[DFT (r2SCAN)] Sr₃Au₂P₄ [C2/m] (remark: elastically unstable): elastic constant (C44) = 5.2 GPa, elastic constant (C55) = 24.8 GPa, elastic constant (C66) = 3.3 GPa, elastic constant (C15) = -4.8 GPa, elastic constant (C25) = -0.6 GPa, elastic constant (C35) = -1.2 GPa
[r2SCAN+rVV10] HgCd₂Te₃ [Cmc2₁]: elastic constant (C11) = 60.5 GPa, elastic constant (C12) = 36.3 GPa, elastic constant (C13) = 29.1 GPa, elastic constant (C22) = 60.5 GPa, elastic constant (C23) = 29.2 GPa, elastic constant (C33) = 72.8 GPa
[DFT (r2SCAN)] CaAg [Pnma]: elastic constant (C44) = 22.1 GPa, elastic constant (C55) = 14.5 GPa, elastic constant (C66) = 23.9 GPa
[DFT (r2SCAN)] V₃W₃B₄ [Amm2]: elastic constant (C44) = 243 GPa, elastic constant (C55) = 246 GPa, elastic constant (C66) = 251 GPa
[r2SCAN+rVV10] ZnSn2Se4 [C2]: elastic constant (C46) = -0.1 GPa
[DFT (r2SCAN)] Mg4SnGe [R-3m]: elastic constant (C11) = 104 GPa, elastic constant (C12) = 24.3 GPa, elastic constant (C13) = 21.5 GPa, elastic constant (C33) = 110 GPa, elastic constant (C44) = 41.6 GPa, elastic constant (C14) = -1.7 GPa
[DFT (r2SCAN)] Ti4Mo3Ir [Pmmm]: elastic constant (C11) = 266 GPa, elastic constant (C12) = 160 GPa, elastic constant (C13) = 170 GPa, elastic constant (C22) = 259 GPa, elastic constant (C23) = 169 GPa, elastic constant (C33) = 259 GPa
[r2SCAN+rVV10] HfSbTe [Immm]: elastic constant (C44) = 51.4 GPa, elastic constant (C55) = 86.7 GPa, elastic constant (C66) = 43.1 GPa
[DFT (r2SCAN)] Ca3YB24 [Cmmm]: elastic constant (C44) = 228 GPa, elastic constant (C55) = 45.8 GPa, elastic constant (C66) = 45.5 GPa
[r2SCAN+U] CrV₂O₅ [Cc]: elastic constant (C44) = 104 GPa, elastic constant (C55) = 93.9 GPa, elastic constant (C66) = 97.1 GPa, elastic constant (C15) = 37.7 GPa, elastic constant (C25) = 4.5 GPa, elastic constant (C35) = -13.1 GPa
[r2SCAN+rVV10] C₂H₂N₄O₃ [P2₁/c]: elastic constant (C46) = -5.7 GPa
[r2SCAN+rVV10] C9H11CdClN6O [P-1]: elastic constant (C45) = -0.8 GPa, elastic constant (C46) = -0.2 GPa, elastic constant (C56) = 5.5 GPa
[DFT (r2SCAN)] CuCdAlS₃ [Cm]: elastic constant (C44) = 34.3 GPa, elastic constant (C55) = 31.2 GPa, elastic constant (C66) = 18.2 GPa, elastic constant (C15) = -3.4 GPa, elastic constant (C25) = -8.9 GPa, elastic constant (C35) = 13.9 GPa
[DFT (r2SCAN)] Ba₂GaSn₂ [C2/m]: elastic constant (C46) = -1.1 GPa
[r2SCAN+rVV10] antimonselite (Sb₂Se₃): elastic constant (C44) = 24.9 GPa, elastic constant (C55) = 16.0 GPa, elastic constant (C66) = 5.9 GPa
[DFT (r2SCAN)] Ca₈Mg₂Ag [C2/m]: elastic constant (C44) = 9.7 GPa, elastic constant (C55) = 7.0 GPa, elastic constant (C66) = 11.7 GPa, elastic constant (C15) = -2.2 GPa, elastic constant (C25) = 3.2 GPa, elastic constant (C35) = -1.4 GPa
[r2SCAN+U] AmMoO₄ [C2/c]: elastic constant (C46) = 1.8 GPa
[DFT (r2SCAN)] CrNi₉In₂ [P4/mmm]: elastic constant (C11) = 249 GPa, elastic constant (C12) = 143 GPa, elastic constant (C13) = 147 GPa, elastic constant (C33) = 241 GPa, elastic constant (C44) = 112 GPa, elastic constant (C66) = 113 GPa
[DFT (r2SCAN)] RhNbO4 [P2/c]: elastic constant (C46) = 43.5 GPa
[DFT (r2SCAN)] Rh8Pt [I4/mmm]: elastic constant (C11) = 510 GPa, elastic constant (C12) = 135 GPa, elastic constant (C13) = 203 GPa, elastic constant (C33) = 442 GPa, elastic constant (C44) = 187 GPa, elastic constant (C66) = 119 GPa
[r2SCAN+U] CrTiO₄ [P2/c]: elastic constant (C44) = 90.5 GPa, elastic constant (C55) = 147 GPa, elastic constant (C66) = 115 GPa, elastic constant (C15) = 5.7 GPa, elastic constant (C25) = -22.9 GPa, elastic constant (C35) = -12.1 GPa
[DFT (r2SCAN)] Fe₄Pt₅Ag [P4/mmm]: elastic constant (C11) = 340 GPa, elastic constant (C12) = 99.7 GPa, elastic constant (C13) = 164 GPa, elastic constant (C33) = 274 GPa, elastic constant (C44) = 83.6 GPa, elastic constant (C66) = 40.7 GPa
[DFT (r2SCAN)] ScMg₅Pd₄ [P4/mmm]: elastic constant (C11) = 104 GPa, elastic constant (C12) = 83.5 GPa, elastic constant (C13) = 68.8 GPa, elastic constant (C33) = 101 GPa, elastic constant (C44) = 55.2 GPa, elastic constant (C66) = 54.9 GPa
[r2SCAN+rVV10] Cu₂InGaTe₂Se₂ [C2]: elastic constant (C46) = -0.4 GPa
[r2SCAN+rVV10] Ba7Bi2AsO2 [I4/mmm]: elastic constant (C11) = 72.7 GPa, elastic constant (C12) = 25.7 GPa, elastic constant (C13) = 24.7 GPa, elastic constant (C33) = 55.5 GPa, elastic constant (C44) = 17.0 GPa, elastic constant (C66) = 22.4 GPa
[DFT (r2SCAN)] Cs3NaMo2O8 [P-3m1]: elastic constant (C11) = 46.2 GPa, elastic constant (C12) = 22.1 GPa, elastic constant (C13) = 8.8 GPa, elastic constant (C33) = 71.0 GPa, elastic constant (C44) = 8.6 GPa, elastic constant (C14) = 2.8 GPa
[DFT (r2SCAN)] SrIn₂O₄ [Pnma]: elastic constant (C11) = 225 GPa, elastic constant (C12) = 83.7 GPa, elastic constant (C13) = 97.1 GPa, elastic constant (C22) = 284 GPa, elastic constant (C23) = 104 GPa, elastic constant (C33) = 247 GPa
[DFT (r2SCAN)] Mg4HfPt5 [P4/mmm] (remark: elastically unstable): elastic constant (C11) = 79.0 GPa, elastic constant (C12) = 158 GPa, elastic constant (C13) = 125 GPa, elastic constant (C33) = 167 GPa, elastic constant (C44) = 76.7 GPa, elastic constant (C66) = 77.8 GPa
[r2SCAN+rVV10] Mg₃Ga₂Se₆ [R3]: elastic constant (C11) = 56.0 GPa, elastic constant (C12) = 25.3 GPa, elastic constant (C13) = 24.4 GPa, elastic constant (C33) = 80.1 GPa, elastic constant (C44) = 16.0 GPa, elastic constant (C14) = -0.1 GPa
[DFT (r2SCAN)] B2 AuZn: elastic constant (C11) = 144 GPa, elastic constant (C12) = 133 GPa, elastic constant (C44) = 53.1 GPa; vs experiment: C11 = 147.4 GPa (single crystal, experiment), C12 = 133.9 GPa (single crystal, experiment), C44 = 54.52 GPa (single crystal, ultrasonic pulse echo)
[DFT (r2SCAN)] hexagonal CoNiP [P-62m]: elastic constant (C11) = 373 GPa, elastic constant (C12) = 206 GPa, elastic constant (C13) = 168 GPa, elastic constant (C33) = 315 GPa, elastic constant (C44) = 120 GPa
[DFT (r2SCAN)] Tm₂Au [Pnma]: elastic constant (C44) = 39.9 GPa, elastic constant (C55) = 16.1 GPa, elastic constant (C66) = 39.2 GPa